First-principles data

CdGeLi2Se4 in Pmn2_1
functional: HSE06
calculated E_g^dir: 2.48 eV
observed: CdGeLi2Se4 (Pna21): band gap = 2.5 eV (powder, diffuse reflectance)

LaPd in Cmcm
functional: PBEsol
superconducting coherence length in the clean limit: 3022 nm
λ⟨ω²⟩: 38 meV²
London penetration depth λ_L in the clean limit: 49 nm
electron-phonon-coupling-weighted log-average phonon energy: 8.2 meV

Cu2MoTi in P-6m2, on the lattice of TiTaCu2
functional: WC
remark: doubtful
Fermi-surface average of v_F: 2.490 10⁵ m/s

GaAlF4 in P4/mmm
functional: r2SCAN+D4
V/N: 13.2 Å^3/atom

CdCl2 in R-3m, +2.4% uniaxial strain along [11-20], other dimensions held
functional: PBE+D3(BJ)
lowest zone-center optical phonon frequency (negative if imaginary): 122.2 cm^-1

ordered Cd0.5Zn0.5S in P3m1
functional: PBEsol
modulus of rigidity (Hill average): 23.34 GPa
Young's modulus (Voigt–Reuss–Hill average): 62.73 GPa
stiffness matrix element C11: 95.70 GPa
stiffness matrix element C12: 51.41 GPa
stiffness matrix element C13: 46.24 GPa

Ge2Nb12SnTe in Fm-3
functional: the learned potential PET-MAD, at its own relaxed structure and not DFT's
mean atomic volume of the MLFF-optimized structure: 17.85 Å^3/atom
MLFF-predicted E_form after MLFF relaxation: -0.295 eV per atom
machine-learned force field energy above the hull of competing phases at MLFF-optimised geometries: 23 meV/atom

ZrCoBi in F-43m
functional: PET-OMAD, Reuss's bound at 300 K (on a structure that the potential relaxed and DFT didn't)
bulk modulus in the Reuss approximation at 300 K computed with a machine-learned force field: 124 GPa